[DFT (r2SCAN)] Sr2GaGeN [P21/m]: electron density of states mass = 1.5 m_e, effective density of conduction states at 300 K = 4.8e+19 per cm³, distance to the next conduction band = 0.00 eV, hole mass = 0.22 m_e, hole density of states mass = 0.56 m_e, effective density of valence states at 300 K = 1e+19 per cm³
[HSE06+SOC] Lu2BaO4 [Fd-3m], CB electrons: Seebeck coefficient at 300 K (doping 1e+18 per cm³) = -378 μV/K, Seebeck coefficient at 300 K (doping 1e+19 per cm³) = -190 μV/K, Seebeck coefficient at 300 K (doping 1e+20 per cm³) = -57 μV/K
[DFT (PBEsol)] BiPb2Pd10Sb [I4/mmm]: formation energy = -0.28 eV/atom
[r²SCAN+SOC] VPt [P4/mmm]: orbital moments (spins along c, V) = -0.003 μB, orbital moments (spins along a, V) = 0.009 μB
[DFT (r2SCAN)] Ga3Fe4Ti [Pmmm]: reflectance (450 nm) = 49 %, reflectance (550 nm) = 54 %, reflectance (633 nm) = 58 %, reflectance (650 nm) = 59 %
[r²SCAN+rVV10 with HSE06 band edges] niobium(110)–gallium nitride (11−20) interface: electron barrier = 0.83 eV; vs lab value: Nb on GaN: Schottky barrier for electrons = 0.63 eV (n-type, ideality factor 1.5)
[hybrid DFT (HSE06)] AmLi2SiO4 [I-42m]: theoretical least direct gap = 2.25 eV
[r²SCAN+rVV10] Rb2LiCmBr6 [Fm-3m]: volume = 33.0 Å³/atom
[DFT (r2SCAN)] Au2Tb5Sb [I4/mcm]: electrons outside the atoms per formula unit = 0.10
[r²SCAN+rVV10] rock-salt LiCl [Fm-3m]: volume = 16.4 Å³/atom; vs lab value: volume = 17.00 Å³/atom (diffraction)
[r²SCAN+rVV10 with HSE06 band edges] rock salt barium sulfide [Fm-3m], point defect P(S), in the growth that favours it most (remark: further charges may be stable): formation energy with Fermi level at valence band top (charge +3) = -1.20 eV, formation energy with Fermi level at valence band top (charge +2) = 0.58 eV, formation energy with Fermi level at valence band top (charge +1) = 0.44 eV, formation energy with Fermi level at valence band top (charge 0) = 1.17 eV, formation energy with Fermi level at valence band top (charge -1) = 2.86 eV
[DFT (r2SCAN)] TiW3 [Fm-3m], interstitial Be: binding energy of one added Be atom = -3.38 eV, volume that one added Be atom takes up = 11.0 Å³, change of the cell's net moment with one Be atom added = 0.00 μB